Simulation summary

r2SCAN gives LaRhAu2 (space group C2/c) a real part of the dielectric function at 633 nm of 3.4 and an absorptive part ε_2 of the complex permittivity for 633 nm light of 17.

r2SCAN gives Tl2TiW3O12 (space group C2) a computed smallest direct band-gap energy E_g,dir of 3.36 eV.

r2SCAN gives FeGe3 (space group P-1) a mass density of 7.17 g/cc.

r2SCAN+rVV10 gives KIO2Cl2 (space group Cmcm) an oxygen 2p occupation number per atom of 4.9 and a barycentre of the filled part of the O 2p band referenced to the valence band edge E_v of -1.73 eV.

HSE06 predicts that rubidium copper chromium fluoride (Rb2Cu3CrF12) (space group No. 12) has a computed E_g of 0.00 eV.

r2SCAN gives a neutral V_{K} center in potassium bromide (KBr3) (space group No. 166) (32-atom cell) a mean radial displacement of the defect's first coordination shell (positive outward) of -0.082 Å and a maximum host-atom displacement Δr_max of 0.084 Å.

r2SCAN + spin-orbit coupling gives wolframite-type InVO4 (space group No. 13) a thermopower of the undoped material at 900 K assuming DOS-proportional scattering of 140 μV K⁻¹.

PBE0@PBE gives a N_{O} center (site 1 of 6) in ordered W0.5Mo0.5O3 (space group No. 6) (1 in 24) (remark: doubtful) a computed maximum gap around the Fermi energy of 2.934 eV, a net μ_spin per cell of 1 Bohr magnetons and a maximum spin magnetic moment on a single atom of 0.276 Bohr magnetons.

WC predicts that vacancy-ordered double perovskite Cs2TeBr6 (space group No. 225) has a computed direct gap E_g,dir of 2.381 eV.

r2SCAN+rVV10 predicts that Pmn21 AgCu2PS4(010) on P21/c La2SiO5(10-1) has a work of separation (WoS) of 0.46 J/m2, a smallest cross-interface atomic separation of 1.99 Å and an interface dipole barrier of 0.46 eV.

r2SCAN with HSE06 band edges predicts that ZrIr3 on ZnO(0001) (remark: this method failed its lab check) has a φ_Bn of -1.15 eV and a φ_Bp of 3.65 eV.

r2SCAN+U gives BaMn2F6 (space group P-31m) a pressure derivative of the band gap of -3.2 meV/GPa, a computed bandgap volume deformation potential α_V of 0.18 eV, a computed change in the smallest direct energy gap per unit volumetric strain of -0.14 eV, a logarithmic derivative of the magnetic moment with respect to volume of 0.00 and a bulk modulus of elasticity of 58.0 GPa.

r2SCAN predicts that osmium cadmium hydride (OsCd2H6) (space group No. 225) has a computed E_g of 2.95 eV.

r2SCAN predicts that Ti2AlC MAX phase (space group No. 194) (-1% uniaxial strain along [0001]) has a volume of 13.8 Å^3/atom.

r2SCAN predicts that vanadium molybdenum silicide (V3Mo3Si2) (space group No. 155) (+3.6% shear strain between [1-100] and [0001]) has a density of states N(E) averaged over approximately E_F ± 0.2 eV of 0.389 states/eV per atom, an elastic strain energy of 7.955 meV atom⁻¹ and a shearing stress of 5.236 GPa.

MACE-MPA-0 (machine-learned potential) gives Sn4Si3C (space group No. 156) (+1.5% biaxial strain in the (0001) plane) a wavenumber of the lowest-lying optical phonon at the Brillouin zone centre (negative if imaginary) of 43.59 cm⁻¹.

r2SCAN+rVV10 shifted to the HSE06 gap gives rubidium potassium sulfide (Rb2K3S3) (space group No. 87) an ordinary-ray index of refraction at a wavelength of 589 nm of 1.87 and a n_c(589 nm) of 1.96.

r2SCAN+rVV10 with HSE06 band edges gives In on Zn's site in CuZn2AlTe4 (space group I-42m) (in the growth that favours it most) a formation energy E_f of the defect with charge +1 for a Fermi level at the top of the valence band of -0.34 eV and a formation energy E_f of the defect with charge -1 for a Fermi level at the top of the valence band of 2.94 eV.

HSE06 gives strontium beryllium oxide (SrBe3O4) (space group No. 190) a computed E_g of 5.73 eV.

HSE06 + spin-orbit coupling gives valence-band holes in calcium aluminum germanide (Ca3Al2Ge2) (space group No. 71) a S (300 K, doping 1e+20 cm⁻³) of -1 μV K⁻¹ and a S (300 K, doping 1e+21 cm⁻³) of -4 μV K⁻¹.

r2SCAN predicts that a Sn_{Nb} center in cation-ordered rock salt Li3NbO4 (1 in 4) has a substitution energy E_sub of 7.12 eV.

GW (G0W0@r2SCAN) predicts that strontium calcium magnesium phosphide (SrCaMgP2) (space group No. 36) (start: r²SCAN) has a computed E_g of 2.22 eV.

PBEsol gives an As_{S} center (next to 3 Cd) in lead cadmium sulfide (PbCd3S4) (space group No. 6) (1 in 16) a net μ_spin per cell of 0.997 Bohr magnetons and a maximum spin magnetic moment on a single atom of 0.197 Bohr magnetons.

r2SCAN+rVV10 predicts that K2PdSe2 (space group Immm) has a bulk modulus of 34 GPa.

r2SCAN+rVV10 gives rubidium titanium phosphide (Rb2TiP2) (space group No. 72) (at 300 K) a κ_lat of 2.0 W m-1 K-1, an isotopically pure lattice thermal conductivity of 2.0 W m-1 K-1, a lattice thermal conductivity at a grain size of 100 nm of 1.7 W m-1 K-1, a lattice component of thermal diffusivity of 1.6 mm²/s, an isochoric heat capacity per unit volume of 1.23 MJ/(m³ K) and an anharmonic linewidth/frequency (heat-capacity-weighted, %) of 3.1.

rev-vdW-DF2 predicts that Mg2Pb3S5 (space group R-3m) has a CBM effective mass of 0.34 m₀.

r2SCAN gives rhenium oxide (Re2O7) (space group No. 19) a volume of 14.7 Å^3/atom. In the lab, Re2O7 (P212121) shows a volume of 14.38 Å³/atom (diffraction).

r2SCAN gives a dilute Al solute in rock-salt TaC (space group Fm-3m) (remark: it replaces Ta; with a chemical potential of -1.38 eV for the replaced atom) an enthalpy of solution from the pure element of 0.10 eV.

PBE0 gives Si_{Hf}–Ga_{Hf} in ordered Hf0.5Zr0.5O2 (space group No. 7) (an ordered alloy) (remark: some electrons of Ga_Hf–Si_Hf(-3) may be the host's own) a (1-/3-) defect level above the top of the valence band of 5.52 eV.

r2SCAN+rVV10 predicts that amorphous La52Al48 oxynitride with 29% N (remark: a learned potential made the glass; this method failed its lab check; its conductivities tend to be low) has a 100 K thermal conductivity by the Allen-Feldman (AF) method of 0.373 W m-1 K-1, a 150 K thermal conductivity by the Allen-Feldman (AF) method of 0.519 W m-1 K-1, a 200 K thermal conductivity by the Allen-Feldman (AF) method of 0.624 W m-1 K-1, a 250 K thermal conductivity by the Allen-Feldman (AF) method of 0.698 W m-1 K-1, a 400 K thermal conductivity by the Allen-Feldman (AF) method of 0.815 W m-1 K-1 and a 500 K thermal conductivity by the Allen-Feldman (AF) method of 0.851 W m-1 K-1.

r2SCAN gives Sc5CS4 (space group I4/m) an imaginary part of the dielectric constant due to interband transitions at 3 eV of 4.9 and an imaginary part of the dielectric constant due to interband transitions at 5 eV of 7.4.

PET-OMat-S (machine-learned potential) gives zirconium platinum tin silicide (Zr2Pt2SnSi) (space group No. 160) a wavenumber of the lowest-lying optical phonon at the Brillouin zone centre (negative if imaginary) of 77.10 cm⁻¹.